HSEsol run on MAX-phase GaV₂C, biaxially strained by +2.4% in the (101̄0) plane finished: average volume per atom = 11.7 Å3/atom
SevenNet-l3i5 (machine-learned potential) run on pyrite-type SiN₂ finished: average volume per atom = 7.6 Å3/atom
PET-OMat-S (machine-learned potential) run on SrCu2Al (P63/mmc) finished: average volume per atom = 21.5 Å3/atom
rSCAN run on tetragonal Au₃YP (P4mm) finished: average volume per atom = 19.6 Å3/atom
r²SCAN run on rhombohedral Ti₃MgLa₂Ra₂O₁₂ (R3̄m) finished: average volume per atom = 12.7 Å3/atom
r²SCAN+rVV10 run on trigonal CdMg₂Te₃ (P3m1) finished: average volume per atom = 33.8 Å3/atom
AM05 run on monoclinic Sn₂CdNa₆ (C2/m), biaxially strained by -3% in the (100) plane finished: average volume per atom = 27.8 Å3/atom
r²SCAN+rVV10 run on chalcopyrite lithium indium telluride (I4̄2d), without spin polarization finished: average volume per atom = 32.7 Å3/atom
r²SCAN+U run on monoclinic FeCuAgF₆ (C2/c) finished: average volume per atom = 13.8 Å3/atom
BEEF-vdW run on orthorhombic TiAgNaRb₂Se₄ (C222) finished: average volume per atom = 33.1 Å3/atom
r²SCAN+rVV10 run on monoclinic K₅H₃Br₂ (C2/m) finished: average volume per atom = 27.5 Å3/atom
r²SCAN+rVV10 run on monoclinic BiTl₃O₃ (P2₁/m) finished: average volume per atom = 21.0 Å3/atom
r²SCAN run on tetragonal PdLi₂H₂ (I4/mmm) finished: average volume per atom = 9.8 Å3/atom
r²SCAN run on orthorhombic Ga₂BN₂P (Imm2), +2% [001] uniaxial strain finished: average volume per atom = 11.7 Å3/atom
r²SCAN run on orthorhombic VThB₄ (Cmmm) finished: average volume per atom = 11.0 Å3/atom
r²SCAN run on SrCoSeO6 (P312) finished: average volume per atom = 12.3 Å3/atom
r²SCAN run on monoclinic CoTiSi (P2₁/m) finished: average volume per atom = 12.9 Å3/atom
r²SCAN run on tetragonal Ni₂YLa₂B₂N₃ (I4/mmm) finished: average volume per atom = 13.4 Å3/atom
PBEsol+D3 run on orthorhombic ordered Ba₀.₅Sr₀.₅O₂ (Cmmm) finished: average volume per atom = 14.9 Å3/atom
PET-OMat-S (machine-learned potential) run on monoclinic NbTaAs₂Se₂ (C2/c) finished: average volume per atom = 19.1 Å3/atom
r²SCAN run on orthorhombic Cu₃Cs₂Se₄ (Fmmm) finished: average volume per atom = 29.2 Å3/atom
r²SCAN run on Au2Ni2SnBi (Cmcm) finished: average volume per atom = 18.4 Å3/atom
SevenNet-0 (machine-learned potential) run on L12 AgCu₃ (Pm3̄m) finished: average volume per atom = 13.4 Å3/atom
r²SCAN run on triclinic Mo₉Si (P1̄) finished: average volume per atom = 15.3 Å3/atom
r²SCAN+rVV10 run on monoclinic C₄H₈Br₂O₂Zn (P2₁/c) finished: average volume per atom = 11.8 Å3/atom [expt.: volume 12.25 Å³/atom (150 K, diffraction)]
r²SCAN run on tetragonal LiNaO (P4/nmm) finished: average volume per atom = 9.9 Å3/atom
GGA-PBEsol run on monoclinic HfCaSi₂O₇ (C2) finished: average volume per atom = 12.3 Å3/atom
HSE run on triclinic Mn₃As₂O₈ (P1̄) (remark: not the ground state) finished: average volume per atom = 13.3 Å3/atom [expt.: Mn3As2O8 (P21/c): volume 13.01 Å³/atom (293 K, diffraction)]
r²SCAN run on rhombohedral ordered HgS₀.₅Se₀.₅ (R3m), R3m-type order, 50% pairs of dissimilar atoms finished: average volume per atom = 27.9 Å3/atom
r²SCAN run on orthorhombic AuYSSe (Cmm2) finished: average volume per atom = 22.9 Å3/atom
r²SCAN run on Y3IrGa3Ge2 (P-62m) finished: average volume per atom = 19.6 Å3/atom
GGA-PBEsol run on rhombohedral GaRu₂Mn (R3̄m), biaxially strained by +0.75% in the (101̄0) plane finished: average volume per atom = 13.0 Å3/atom